tetragonal RhPtIr2 intermetallic (#123) by PBE => density of states within about 0.2 eV of the Fermi energy 1.197 states/eV per atom, mean Fermi velocity ⟨v_F⟩ 4.272 10⁵ m/s
rhombohedral cadmium chloride CdCl2 (#166), uniaxial [11-20] strain of +0.8% by HSE06@PBE => calculated smallest direct gap 4.882 eV [experiment: unstrained CdCl2 (R-3m): band gap 6.4 eV (single crystal, near-normal-incidence reflectance)]
TiNbC2 (P-3m1) by MACE-MPA-0 (machine-learned potential) (remark: without LO-TO splitting) => ω_max(Γ) 576 cm-1
LiBiSe2 (R-3m) by r²SCAN+rVV10 => ρ 6.51 g/cm3, decomposition energy (negative if stable) -21 meV atom⁻¹, cohesive energy 3.22 eV atom⁻¹
La2NiAuSn2 (P3m1) by r2SCAN => ρ 8.44 g/cm3, decomposition energy (negative if stable) 40 meV atom⁻¹, cohesive energy 4.50 eV atom⁻¹, density of states at the Fermi energy 0.61 per eV per atom
CaAgAsO4 (Cmcm) by r2SCAN => net magnetization 0.00 μ_B/atom
zinc-blende ZnSe (F-43m), +2% biaxial strain in the (111) plane by PBEsol => volume per atom 22.9 Å^3/atom [experiment: unstrained ZnSe (F-43m): volume 22.55 Å³/atom (diffraction)]
trigonal Sn3S4Se2 (#156) by LDA => hole effective mass m_h* harmonically averaged over directions 0.671 m_e
ZnBeS2 (I-42d) by HSE06 => calculated direct band gap 4.15 eV
orthorhombic cesium bismuth copper sulfide CsBi2CuS4 (#36) by r²SCAN+rVV10 => ρ 5.96 g/cm3, decomposition energy (negative if stable) 1 meV atom⁻¹, cohesive energy 3.46 eV atom⁻¹
alpha-cristobalite SiO2 (#92), at p = 1.5 GPa by PET-OMAD-S (machine-learned potential) => C44 65.60 GPa, Poisson's ratio (Voigt–Reuss–Hill average) -0.098, polycrystalline longitudinal sound velocity 5.164 km/s, transverse sound velocity v_t of the polycrystalline aggregate 3.811 km/s, elastic Debye temperature θ_D 514.9 K [experiment: SiO2 (P43212) at ambient pressure: C44 67.2 GPa (Brillouin scattering); SiO2 (amorphous) at ambient pressure: transverse speed of sound 3.76 km/s; SiO2 (amorphous, fused quartz) at ambient pressure: longitudinal speed of sound 5.96 km/s (isotropic glass); SiO2 (cristobalite, P41212) at ambient pressure: Debye temperature 475 K (low-temperature limit); SiO2 (α-cristobalite, P41212): Poisson's ratio -0.166 (298 K, isotropic aggregate average from single-crystal elastic constants)]
Ba4Cl5F3 (P-43m) by PBEsol => formation enthalpy -2.98 eV atom⁻¹
B2 TiOs (Pm-3m) by PBEsol => electrical resistivity at 300 K 3.9 μΩ·cm
tetragonal chromium tantalum oxide Cr2TaO6 (#136) by r²SCAN+U => maximum local magnetic moment 2.16 Bohr magnetons, J_s 0.62 T, magnitude of the spin polarisation of the Fermi-level density of states 100 %, energetic preference for ferromagnetism over the lowest-lying alternative ordering 36 meV per magnetic atom
hexagonal strontium vanadium nitride Sr3VN3 (#176) by PBEsol => volume per atom 19.2 Å^3/atom
Na2HfCl6 (P-31m) by r²SCAN+rVV10 => formation enthalpy -2.17 eV atom⁻¹ [experiment: Na2HfCl6 (phase not stated): formation enthalpy -1857 kJ/mol (298 K)]
trigonal mercury zinc selenide HgZn3Se4 (#156) by PET-OMat-S+D3(BJ) (machine-learned potential) => formation enthalpy -0.51 eV atom⁻¹
tetragonal VO(PO4) (#85) by r²SCAN+rVV10 => volume per atom 11.3 Å^3/atom [experiment: VO(PO4) (Pnma): volume 11.87 Å³/atom (diffraction)]
rhombohedral Cs2Mg(TeO3)2 (#166) by HISS => calculated electronic band gap at the HISS level 5.59 eV, calculated E_g^dir − E_g (HISS) 0.04 eV
Ca2BN2(N3) (Pmmm) by HSE06 => calculated direct band gap 3.67 eV
hexagonal La2O3 (#164) by LDA (remark: doubtful) => hole effective mass m_h* harmonically averaged over directions 1.605 m_e
tetragonal Zr4P4S (#87) by r2SCAN => hyperbolic bandwidth 0.00 eV, C* (CIE L*C*h) 2, lightness L* 68, a* 2, b* (yellowness/blueness) -1, lowest plasma energy E_p over electric-field directions 3.47 eV
Cu (Fm-3m), -0.8% biaxial strain in the (001) plane by r2SCAN => calculated energy gap 0.00 eV [experiment: unstrained Cu (Fm-3m): band gap 0 eV (a metal, no gap)]
cubic K2AgAsCl6 (#225) by HSE06 => formation enthalpy -1.22 eV atom⁻¹
monoclinic iron fluoride Fe5F12 (#12) by PBE => ρ 3.68 g/cm3, decomposition energy (negative if stable) 51 meV atom⁻¹, cohesive energy 4.29 eV atom⁻¹
trigonal K2GeTeO6 (#163) by HSE06 => calculated energy gap 4.86 eV
cubic ReO3 (#221), uniaxial [110] strain of -2.25% by r2SCAN => lowest Γ-point phonon frequency excluding acoustic modes (imaginary reported as negative) 355.5 cm-1
rhombohedral zinc iron ruthenium oxide ZnFe2RuO6 (#146) by r2SCAN (remark: the magnetic order is undecided) => maximum local magnetic moment 3.73 Bohr magnetons, J_s 0.23 T
Mg2GeO4 (Fd-3m), +2.25% biaxial strain in the (001) plane, other dimensions held by HSE06@PBE => calculated energy gap 4.76 eV [experiment: Mg2GeO4 (spinel, Fd-3m): optical gap 5.1 eV (film, spectroscopic ellipsometry)]
monoclinic Cu2NbPN4 (#7) by r²SCAN+rVV10 => net magnetization 0.00 μ_B/atom
AuCu3-type YIn3, at p = 4 GPa by r2SCAN => electrical resistivity at 300 K 11.3 μΩ·cm [experiment: YIn3 (Pm-3m) at ambient pressure: resistivity 8 μΩ cm (single crystal, 295 K, four-wire resistance)]
trigonal potassium copper sulfide KCu3S2 (#164) by r²SCAN+rVV10 => formation enthalpy -0.56 eV atom⁻¹